First-principles data

DFT (PBEsol) run on SmCo3B2 (#191) finished: formation enthalpy = -0.5 eV per atom
DFT (r2SCAN) run on Ag3ZrCl2F6 (#12) finished: formation enthalpy = -2.2 eV per atom
DFT (r2SCAN) run on LiPaPt2P2 (#164) finished: formation enthalpy = -1.0 eV per atom
DFT (PBEsol) run on Hf2Zr2Al3 (#191) finished: formation enthalpy = -0.4 eV per atom
optB88-vdW run on ordered Zr0.5Ti0.5Pd3 (#194) (remark: doubtful: it includes the strain energy of another functional's geometry) finished: formation enthalpy = -0.7 eV per atom
DFT (LDA) run on Cs2RbCoO6 (#225) (remark: doubtful: the run may have ended in a false, metastable or unconverged electronic or spin state) finished: formation enthalpy = -1.0 eV per atom
DFT (r2SCAN) run on Y4Rh2Au (R-3m) finished: formation enthalpy = -0.8 eV per atom
DFT (LDA) run on Si3CO8 (#5) finished: formation enthalpy = -2.6 eV per atom
DFT (PBEsol) run on CsK2Bi (#71) finished: formation enthalpy = -0.4 eV per atom
DFT (r2SCAN) run on La2Pt3Ga6 (P-62m) finished: formation enthalpy = -0.9 eV per atom
DFT (PBEsol) run on Ru2MoAl7Co (#8) finished: formation enthalpy = -0.4 eV per atom
DFT (LDA) run on Hg4Cu4As3P (#107) (remark: doubtful: it includes the strain energy of another functional's geometry) finished: formation enthalpy = 0.1 eV per atom
DFT (r2SCAN) run on Nd2Mn3Cu9As7 (#174) finished: formation enthalpy = -0.5 eV per atom
PBE0 run on B2 YMg (Pm-3m) finished: formation enthalpy = -0.1 eV per atom; vs experimental value: formation enthalpy -25.2 kJ/mol, or -0.1306 eV/atom (powder)
SevenNet-0 (machine-learned potential) run on CuInSi2O6 (#155) finished: formation enthalpy = -1.8 eV per atom
PET-OMat-S (machine-learned potential) run on ordered NbMo0.5W0.5 (#40) finished: formation enthalpy = 0.1 eV per atom
DFT (PBEsol) run on Hf3Zr2CN4 (I4/mmm) finished: formation enthalpy = -1.7 eV per atom
TPSS run on LaCu2Ga (#166) (remark: doubtful: it includes the strain energy of another functional's geometry) finished: formation enthalpy = -0.3 eV per atom
r2SCAN+rVV10 run on Sc2GeTe4 (C2/m) finished: formation enthalpy = -1.0 eV per atom
DFT (r2SCAN) run on Mn3CrSe6 (#148) finished: formation enthalpy = -0.8 eV per atom
hybrid DFT (HSE06) run on Ba2YLuO5 (#1) finished: formation enthalpy = -3.2 eV per atom
DFT (r2SCAN) run on Sc2Rh4ZnAl (#166) finished: formation enthalpy = -1.0 eV per atom
DFT (r2SCAN) run on Ni5Si3 (#55) finished: formation enthalpy = -0.5 eV per atom
hybrid DFT (HSE06) run on Sr7Sn23Sb2O32 (#1) finished: formation enthalpy = -1.6 eV per atom
DFT (PBEsol) run on MoTiCSi (#160) finished: formation enthalpy = -0.5 eV per atom
MACE-MPA-0 (machine-learned potential) run on HfAgSn (#186) finished: formation enthalpy = -0.1 eV per atom
DFT (PBEsol) run on InGa6Sb7 (#160) finished: formation enthalpy = -0.1 eV per atom
DFT (r2SCAN) run on Cs3NpF7 (#8) finished: formation enthalpy = -3.5 eV per atom
DFT (r2SCAN) run on calcium fluorovanadate (#176) finished: formation enthalpy = -3.2 eV per atom
DFT (r2SCAN) run on Sr29Sm2O32 (#139) finished: formation enthalpy = -3.0 eV per atom
DFT (r2SCAN) run on Cu7BeGe (#8) finished: formation enthalpy = 0.0 eV per atom
hybrid DFT (HSE06) run on NbPt2Al5 (#139) finished: formation enthalpy = -0.8 eV per atom